DFT results

- intermetallic La₃MgBi₅ (P6₃/mcm, hexagonal), (101̄1) surface plane, outermost layer a half-occupied layer of LaBi, subsurface Bi: r2SCAN+rVV10 surface energy 0.8 J/m2
- Be2Si2AsP3 (C2): r2SCAN density 2.92 g/cm³, energy above competing phases 4 meV/atom, cohesive energy 4.15 eV/atom
- nickel gallium sulfide Ni₅GaS (P4/mmm, tetragonal): r2SCAN plasma frequency 2.89 eV, rms Fermi velocity 2.54 ×10⁵ m/s, resistivity times mean free path 16.7 ×10⁻¹⁶ Ω m², lowest plasma frequency 2.80 eV, highest plasma frequency 2.93 eV, resistivity times mean free path along best axis 15.6 ×10⁻¹⁶ Ω m²
- intermetallic FeCo₂Ni₃ (P2₁/m, monoclinic): r2SCAN states at the Fermi level per eV per atom of its element (Fe 3d) 0.55, states at the Fermi level per eV per atom of its element (Co 3d) 0.91, states at the Fermi level per eV per atom of its element (Ni 3d) 0.77
- cadmium telluride CdTe: revPBE+D3 energy of formation -0.3 eV/atom; vs experiment: formation enthalpy -102 kJ/mol (293 K)
- TlSe-type InTlSe₂: r2SCAN volume 29 Å³/atom; vs experiment: volume 27.77 Å³/atom (diffraction)
- kesterite SnBeCu₂Se₄: r2SCAN (remark: without LO-TO splitting) top optical phonon 456 cm-1
- GaAl2PAs2 (I-4m2): PET-MAD-S 1.6 (machine-learned potential) lowest optical phonon at the zone centre (negative if imaginary) 87.92 cm⁻¹, mean lattice thermal conductivity at 300 K 35.53 W/(m K), lattice thermal conductivity across the c axis at 300 K 39.93 W/(m K), mean lattice thermal conductivity at 300 K with a single isotope of each element 36.04 W/(m K)